First-principles data

HfTa2O4N2 (space group C2/c) was studied in GGA-PBE, where its formation energy from the elements equals -2.38 eV atom⁻¹.
Within r²SCAN, TiRu3Al2 (space group P-3m1) is found to have a formation energy from the elements of -0.81 eV atom⁻¹.
Within r²SCAN, CoRhO3 (space group Pna2_1) is found to have a formation energy from the elements of -1.06 eV atom⁻¹.
Within r²SCAN, KCoFeO4 (space group I-4) is found to have a formation energy from the elements of -1.50 eV atom⁻¹.
RuNbN2 (space group P-3m1) was studied in GGA-PBE (remark: doubtful: it includes the strain energy of another functional's geometry), where its formation energy from the elements equals -0.05 eV atom⁻¹.
Within r2SCAN+U, Rb2CrBr4 (space group I4/mmm) is found to have a formation energy from the elements of -1.56 eV atom⁻¹.
ZnTiWO6 (space group R3) was studied in r²SCAN, where its formation energy from the elements equals -2.45 eV atom⁻¹.
SiAs2 (space group P-3) was studied in r2SCAN+rVV10, where its formation energy from the elements equals 0.01 eV atom⁻¹. Experiment gives SiAs2 (Pbam) a formation enthalpy of -11.1 kJ/mol (298 K, direct synthesis drop calorimetry).
Fe2O(AsO4) (space group C2/c) was studied in PBE0, where its formation energy from the elements equals -1.54 eV atom⁻¹.
Ti2CSn MAX phase (space group P63/mmc) was studied in vdW-DF-C09 (remark: doubtful: it includes the strain energy of another functional's geometry), where its formation energy from the elements equals -0.85 eV atom⁻¹.
Within r²SCAN, Si3P2 (space group C2/m) is found to have a formation energy from the elements of -0.11 eV atom⁻¹.
LaPtGe3 (space group I4mm) was studied in r²SCAN, where its formation energy from the elements equals -0.80 eV atom⁻¹.
Within r²SCAN, LaRuGeSi2 (space group I4mm) is found to have a formation energy from the elements of -0.72 eV atom⁻¹.
Within r2SCAN+rVV10, NbHSe2 (space group R3m) (no spin) is found to have a formation energy from the elements of -0.88 eV atom⁻¹.
Within r²SCAN, NbCu (space group P6_3/mmc) is found to have a formation energy from the elements of 0.57 eV atom⁻¹.
NbCo2Al (space group P4/mmm) was studied in GGA-PBE, where its formation energy from the elements equals -0.35 eV atom⁻¹.
MgCd2S3 (space group Imm2) was studied in r2SCAN+rVV10, where its formation energy from the elements equals -1.07 eV atom⁻¹.
Within GGA-PBEsol, ScInSi2O7 (space group C2) is found to have a formation energy from the elements of -2.81 eV atom⁻¹.
Within r2SCAN+rVV10, Li7Ba2Au (space group I4/mmm) is found to have a formation energy from the elements of -0.15 eV atom⁻¹.
Sc3TlB (space group Pm-3m) was studied in r²SCAN, where its formation energy from the elements equals -0.44 eV atom⁻¹.
YNi4Cu (space group P-6m2) was studied in GGA-PBEsol, where its formation energy from the elements equals -0.31 eV atom⁻¹.
Cs2ScAlS4 (space group C2) was studied in r2SCAN+rVV10, where its formation energy from the elements equals -1.72 eV atom⁻¹.
Within r²SCAN, Rb2SrPtO4 (space group P2/c) is found to have a formation energy from the elements of -1.55 eV atom⁻¹.
LiNO3 (space group R-3c) was studied in r²SCAN, where its formation energy from the elements equals -1.03 eV atom⁻¹. Experimentally, it has a formation enthalpy of -115 kcal/mol.